First-principles data

[r2SCAN+rVV10] α-Zn2V2O7 (No. 15), uniaxial ε_[001] = -1.5%, ε⊥ = 0: theoretical direct gap Eg,dir = 2.837 eV
[HSE06 hybrid DFT] Ge3Sb2Se2Te4 (R3m): theoretical direct gap Eg,dir = 0.415 eV
[rVV10] Cs2HgSe2 (No. 12), -1.2% biaxial strain parallel to (001): theoretical direct gap Eg,dir = 1.562 eV [experiment: Cs2HgSe2 (Pbam): optical gap = 3.0 eV (at an unstated temperature, by diffuse reflectance, on a powder)]
[M05-2X] AuVF6 (No. 148), under uniaxial strain of +2% in the [0001] direction: theoretical direct gap Eg,dir = 5.159 eV
[AM05] YScO3 (Pnma), +1.5% uniaxial strain along [100]: theoretical direct gap Eg,dir = 4.369 eV
[DFT-LDA] TlCdRhBr6 (No. 149): theoretical direct gap Eg,dir = 1.361 eV
[HSE06 hybrid DFT] Cs2PtF2Br2 (Pmm2): theoretical direct gap Eg,dir = 3.541 eV
[HSE06+D3(BJ)] PdSnS4 (No. 12): theoretical direct gap Eg,dir = 1.616 eV
[rVV10] C10H8BrN3O2 (No. 11), +2% biaxial strain parallel to (001): theoretical direct gap Eg,dir = 2.246 eV
[DD-PBE0+SOC] LaLu3Te4F4 (Imm2): theoretical direct gap Eg,dir = 1.302 eV
[MS0] LaScOS2 (No. 129): theoretical direct gap Eg,dir = 0.572 eV
[HSE12] K2NiF4-type Rb2ZnF4 (I4/mmm): theoretical direct gap Eg,dir = 8.512 eV
[TASK] α-NaFeO2-type SrHfN2, -1% biaxial strain parallel to (0001): theoretical direct gap Eg,dir = 1.839 eV
[LAK] ordered K0.5Rb0.5AgO2 (No. 38), pressurized to 2.5 GPa: theoretical direct gap Eg,dir = 1.722 eV
[B3LYP] C7H5Br2NO2 (No. 2): theoretical direct gap Eg,dir = 4.218 eV
[HSE06 hybrid DFT] KLaS2 (No. 194): theoretical direct gap Eg,dir = 3.780 eV, hole effective mass mh* harmonically averaged over directions = 1.392 m_e
[HSE06+D3] C16H28N2O2Zn (No. 5): theoretical direct gap Eg,dir = 3.960 eV
[PBE0] KCdCO3F (No. 187): theoretical direct gap Eg,dir = 4.385 eV [experiment: optical gap = 5.46 eV (powder, UV-vis diffuse reflectance)]
[r2SCAN+D3(BJ)] HfSn2Se6 (No. 148), pressurized to 2 GPa: theoretical direct gap Eg,dir = 0.686 eV
[DFT (PBEsol)] ordered Na0.8Li0.2I (No. 166), -2% biaxial strain parallel to (11-20): theoretical direct gap Eg,dir = 3.633 eV
[r2SCAN meta-GGA] Sn4SO7 (No. 146): theoretical direct gap Eg,dir = 1.044 eV
[rVV10] GaSF (No. 156), pressurized to 1 GPa: theoretical direct gap Eg,dir = 2.923 eV
[HSE06 hybrid DFT] Ag2Ga2GeO6 (No. 12): theoretical direct gap Eg,dir = 2.517 eV
[evGW0@r2SCAN] orthorhombic MoF6, uniaxial ε_[001] = +1.5%, ε⊥ = 0: theoretical direct gap Eg,dir = 8.233 eV
[r2SCAN meta-GGA] Cs2KCoH6 (Fm-3m): theoretical direct gap Eg,dir = 2.272 eV
[TASK] MgHfN2 (No. 166), pressurized to 5 GPa: theoretical direct gap Eg,dir = 3.303 eV
[HSE06 hybrid DFT] C3H6MoN2O6 (No. 11), pressurized to 4.5 GPa: theoretical direct gap Eg,dir = 3.808 eV
[DD-r2SCANH] ordered In0.25Ga0.75N (No. 38): theoretical direct gap Eg,dir = 2.043 eV [experiment: In0.25Ga0.75N (alloy, P63mc): band gap = 2.55 eV (film, 105 nm, 295 K, optical transmission)]
[DFT-LDA] 4H-SiC, -1.5% biaxial strain parallel to (11-20): theoretical direct gap Eg,dir = 3.308 eV [experiment: unstrained SiC (cubic, F-43m): smallest direct gap = 6.0 eV (300 K)]
[evGW0@PBEsol] ordered Cd0.5Zn0.5Te (No. 115): theoretical direct gap Eg,dir = 1.647 eV
[r2SCAN meta-GGA] ordered Cs0.5K2.5As (No. 156): theoretical direct gap Eg,dir = 0.559 eV
[DFT (PBEsol)] Mg3BN3 (P63/mmc), -3% biaxial strain in the (0001) plane: theoretical direct gap Eg,dir = 1.628 eV